{"compound": "Ca2MnGaS5", "space_group": "Cmc2_1, no. 36", "method": "DFT (r2SCAN)", "remark": "without LO-TO splitting", "highest zone-center phonon frequency [cm-1]": 409}
{"compound": "rock-salt YAs", "space_group": "Fm-3m", "system": "on the lattice of NpAs", "method": "DFT (r2SCAN)", "remark": "without LO-TO splitting", "highest zone-center phonon frequency [cm-1]": 165}
{"compound": "wurtsalt ZnZrN2", "system": "at 2.5 GPa", "method": "DFT-PBEsol", "remark": "without LO-TO splitting", "highest zone-center phonon frequency [cm-1]": 692}
{"compound": "CuNi2AsO6", "space_group": "R3", "method": "r2SCAN+U", "remark": "without LO-TO splitting", "highest zone-center phonon frequency [cm-1]": 671}
{"compound": "TaSSe", "system": "sheet, +2% uniaxial strain along a shortest lattice vector", "method": "DFT-PBEsol", "remark": "without LO-TO splitting", "highest zone-center phonon frequency [cm-1]": 360}
{"compound": "KS3", "space_group": "P2_1/c, no. 14", "method": "r2SCAN+rVV10", "remark": "without LO-TO splitting", "highest zone-center phonon frequency [cm-1]": 509}
{"compound": "Rb2ZnCl4", "space_group": "I4/mmm, no. 139", "method": "hybrid DFT (HSE06)", "remark": "without LO-TO splitting", "highest zone-center phonon frequency [cm-1]": 214}
{"compound": "rock-salt NaF", "space_group": "Fm-3m", "system": "+1.6% biaxial strain in the (001) plane", "lab value": "unstrained NaF (Fm-3m): highest zone-centre phonon 250.5 cm⁻¹", "method": "DFT-PBEsol", "remark": "without LO-TO splitting", "highest zone-center phonon frequency [cm-1]": 262}
{"compound": "SrSi2O5", "space_group": "Cmce, no. 64", "method": "DFT (r2SCAN)", "remark": "without LO-TO splitting", "highest zone-center phonon frequency [cm-1]": 1124}
{"compound": "Co4N", "space_group": "Pm-3m, no. 221", "system": "-1% uniaxial strain along [111]", "method": "DFT-PBEsol", "remark": "without LO-TO splitting", "highest zone-center phonon frequency [cm-1]": 653}
{"compound": "Fe5Ni4", "space_group": "I4/mmm", "method": "DFT (r2SCAN)", "remark": "without LO-TO splitting", "highest zone-center phonon frequency [cm-1]": 285}
{"compound": "MgO", "space_group": "R-3m", "lab value": "MgO (rocksalt, Fm-3m): highest zone-centre phonon 396 cm⁻¹ (single crystal, 300 K, infrared spectroscopic ellipsometry)", "method": "DFT (r2SCAN)", "remark": "without LO-TO splitting", "highest zone-center phonon frequency [cm-1]": 711}
{"compound": "K2PtCl4", "space_group": "P4/mmm, no. 123", "lab value": "highest zone-centre phonon 333 cm⁻¹ (powder, Raman)", "method": "r2SCAN+rVV10", "remark": "without LO-TO splitting", "highest zone-center phonon frequency [cm-1]": 330}
{"compound": "RhSn2", "space_group": "I4/mcm, no. 140", "method": "DFT (r2SCAN)", "remark": "without LO-TO splitting", "highest zone-center phonon frequency [cm-1]": 228}
{"compound": "Se2S", "space_group": "P1, no. 1", "method": "r2SCAN+rVV10", "remark": "without LO-TO splitting", "highest zone-center phonon frequency [cm-1]": 362}
{"compound": "Mg4ZrScFe2Rh8", "space_group": "I4/mmm, no. 139", "method": "PET-OMat-S (machine-learned potential)", "remark": "without LO-TO splitting", "highest zone-center phonon frequency [cm-1]": 344}
{"compound": "SrRhGe3", "space_group": "I4mm", "system": "at 5 GPa", "method": "DFT-PBEsol", "remark": "without LO-TO splitting", "highest zone-center phonon frequency [cm-1]": 269}
{"compound": "NbNi2", "space_group": "I4/mmm, no. 139", "method": "DFT (r2SCAN)", "remark": "without LO-TO splitting", "highest zone-center phonon frequency [cm-1]": 242}
{"compound": "CaCu2O3", "space_group": "Cmmm, no. 65", "method": "MACE-MPA-0 (machine-learned potential)", "remark": "without LO-TO splitting", "highest zone-center phonon frequency [cm-1]": 564}
{"compound": "CsLi2BiBr6", "space_group": "R-3", "method": "r2SCAN+D3(BJ)", "remark": "without LO-TO splitting", "highest zone-center phonon frequency [cm-1]": 254}
{"compound": "Sc3VO6", "space_group": "R-3", "method": "DFT (r2SCAN)", "remark": "without LO-TO splitting", "highest zone-center phonon frequency [cm-1]": 693}
{"compound": "Ta2Nb2CN", "space_group": "P3m1", "system": "+2% biaxial strain in the (11-20) plane", "method": "DFT (r2SCAN)", "remark": "without LO-TO splitting", "highest zone-center phonon frequency [cm-1]": 638}
{"compound": "PdNi3Sn3", "space_group": "Cm, no. 8", "method": "PET-OMat-S (machine-learned potential)", "remark": "without LO-TO splitting", "highest zone-center phonon frequency [cm-1]": 240}
{"compound": "ZrSnO4", "space_group": "I4_1/a, no. 88", "method": "DFT (r2SCAN)", "remark": "has imaginary modes; without LO-TO splitting", "highest zone-center phonon frequency [cm-1]": 725}